Computed values

| Crystal | Space group | Case | Theory | Remark | Result | experiment |
|---|---|---|---|---|---|---|
| AlNb3O6 | P-62m, #189 | - | r²SCAN | - | computed energy band gap 0.59 eV | - |
| Sc3Hf3MnTeSe | P-6, #174 | - | rVV10 | - | net spin moment 0.10 μB/atom | - |
| melt-quenched amorphous Ge–As–Te–S (19 at.% Ge, 32 at.% As, 21 at.% Te and 28 at.% S) | - | - | r²SCAN with HSE06's shift | a learned potential made the glass; this method failed a lab check: Tauc gap, between like materials | computed Tauc gap 1.033 eV | - |
| rock-salt SrS | Fm-3m, #225 | - | GGA-PBEsol | - | directionally averaged lattice thermal conductivity κL at 300 K 12.84 W m⁻¹ K⁻¹; orientation-averaged phonon thermal conductivity at 300 K for isotopically pure material 12.95 W m⁻¹ K⁻¹ | - |
| corundum-type Ti2O3 | R-3c, #167 | - | PBEsol+DMFT at 600 K with a fixed double counting, paramagnetic | - | band gap of the paramagnetic state from DMFT 0.0 eV; DFT+DMFT mass enhancement factor 1.40; DMFT Sommerfeld coefficient per mole of formula units 6.7 mJ/(mol K²); instantaneous local moment (DFT+DMFT) 1.348 μB; DMFT persistent local moment 0.16 μB | band gap 0.2 eV (corundum, optical conductivity) |
| C8H9NO5S | P-1 | - | r²SCAN+rVV10 | - | E_above_hull 174 meV/atom; atomization energy per atom 4.86 eV/atom; density ρ 1.70 g/cc | - |
| LiTl2SbO6 | R3, #146 | 121Sb Mössbauer spectrum | r²SCAN | - | antimony isomer shift referenced to InSb 7.64 mm/s; antimony nuclear quadrupole coupling e²Qq -0.44 mm/s; principal EFG component Vzz at the Sb site 1.01 ×10²¹ V/m²; electric field gradient asymmetry η at the antimony nucleus 0.00 | - |
| Ca4Rh7Sn6 | Im-3m, #229 | - | r²SCAN | metallic, and in good metals electrons carry most of the heat | Pugh's ductility index (B/G) 1.88; speed of sound (longitudinal) 4.69 km/s; sound velocity vT (shear mode) 2.61 km/s; mean sound speed 2.91 km/s; characteristic Debye temperature Θ 320 K; lower limit of lattice thermal conductivity 0.75 W m⁻¹ K⁻¹ | - |